{"compound": "Pt2Ni5Co2", "space_group": "C2/m", "method": "DFT (r2SCAN)", "volume per atom [Å³ per atom]": 12}
{"compound": "TaNbPt2S6Se2", "space_group": "Cm", "system": "-4.5% biaxial strain in the (001) plane", "method": "HSE06+D3(BJ)", "volume per atom [Å³ per atom]": 17}
{"compound": "AuPdLi", "space_group": "P-4m2", "system": "superlattice period 2 + 2", "method": "BLYP", "volume per atom [Å³ per atom]": 20}
{"compound": "NiTa3W2", "space_group": "P4/mmm", "method": "hybrid DFT (HSE06)", "volume per atom [Å³ per atom]": 16}
{"compound": "Pd4RuFe3Sc8", "space_group": "I4/mmm", "system": "+1% axial strain in the [001] direction", "method": "PET-OMat-S (machine-learned potential)", "volume per atom [Å³ per atom]": 17}
{"compound": "C10H22N2O", "space_group": "C2/c", "method": "r²SCAN+rVV10", "volume per atom [Å³ per atom]": 7}
{"compound": "Pt2Zr2Sr", "space_group": "I4/mmm", "method": "DFT-LDA", "volume per atom [Å³ per atom]": 23}
{"compound": "TiAm2O3", "space_group": "Immm", "method": "r²SCAN+U", "volume per atom [Å³ per atom]": 15}
{"compound": "Pt6HfSc", "space_group": "Fm-3m", "method": "DFT (r2SCAN)", "volume per atom [Å³ per atom]": 16}
{"compound": "Na2Cr(CO3)(SO4)", "space_group": "P21/m", "method": "r²SCAN+U", "volume per atom [Å³ per atom]": 13}
{"compound": "Ca0.6Sr0.4Ni4O8", "space_group": "R-3m", "system": "disordered solid solution", "method": "r²SCAN+U", "volume per atom [Å³ per atom]": 12}
{"compound": "Ti4Pd3Au2", "space_group": "C2/m", "method": "DFT (r2SCAN)", "volume per atom [Å³ per atom]": 16}
{"compound": "MnRbIBr2", "space_group": "P21/m", "method": "r²SCAN+U+rVV10", "volume per atom [Å³ per atom]": 36}
{"compound": "SbGa4NAs4", "space_group": "R3m", "method": "DFT (PBEsol)", "volume per atom [Å³ per atom]": 21}
{"compound": "V2Cs4O7", "space_group": "C2/m", "method": "r²SCAN+rVV10", "volume per atom [Å³ per atom]": 21}
{"compound": "Al8HfY3", "space_group": "P3m1", "method": "DFT (PBEsol)", "volume per atom [Å³ per atom]": 19}
{"compound": "CuAuAsO4", "space_group": "I-4", "method": "hybrid DFT (HSE06)", "volume per atom [Å³ per atom]": 14}
{"compound": "TiCu3", "space_group": "Pmmn", "system": "-2% uniaxial strain along [010]", "method": "DFT (r2SCAN)", "volume per atom [Å³ per atom]": 13}
{"compound": "Ga2CuPt2MnTi2", "space_group": "P-4m2", "method": "DFT (r2SCAN)", "volume per atom [Å³ per atom]": 14}
{"compound": "CaNbO3", "space_group": "R-3m", "method": "DFT (PBEsol)", "volume per atom [Å³ per atom]": 13}
{"compound": "ordered Mg0.5Hg0.5S", "space_group": "Cm", "method": "optB88-vdW", "volume per atom [Å³ per atom]": 23}
{"compound": "ScNi5", "space_group": "F-43m", "method": "DFT (r2SCAN)", "volume per atom [Å³ per atom]": 12, "expt.": "ScNi5 (P6/mmm): volume 12.34 Å³/atom (diffraction)"}
{"compound": "Ti2HfVN4", "space_group": "R3m", "system": "-3% biaxial strain in the (0001) plane", "method": "mBEEF", "volume per atom [Å³ per atom]": 9}
{"compound": "In3AgSr", "space_group": "Cmcm", "method": "DFT (r2SCAN)", "volume per atom [Å³ per atom]": 27}
{"compound": "Co4Zr3Ge4", "space_group": "Immm", "method": "DFT (r2SCAN)", "volume per atom [Å³ per atom]": 15}
{"compound": "SnVNb2", "space_group": "Ama2", "method": "DFT (r2SCAN)", "volume per atom [Å³ per atom]": 18}
{"compound": "Hg3BeS4", "space_group": "P-43m", "system": "2 GPa", "method": "PET-OMat-S (machine-learned potential)", "volume per atom [Å³ per atom]": 22}
{"compound": "FeZrTe", "space_group": "F-43m", "method": "DFT (r2SCAN)", "volume per atom [Å³ per atom]": 19}
{"compound": "SnAgPd2", "space_group": "Fm-3m", "method": "PET-MAD-S 1.6 (machine-learned potential)", "volume per atom [Å³ per atom]": 17}
{"compound": "Sb4TeSe5", "space_group": "R3m", "method": "r²SCAN+rVV10", "volume per atom [Å³ per atom]": 28}
{"compound": "C20H16Br2CuN8O8", "space_group": "P-1", "method": "r²SCAN+rVV10", "volume per atom [Å³ per atom]": 10}
{"compound": "NiRh5Ir4", "space_group": "P4/mmm", "system": "-1% axial strain in the [001] direction", "method": "DFT (PBEsol)", "volume per atom [Å³ per atom]": 13}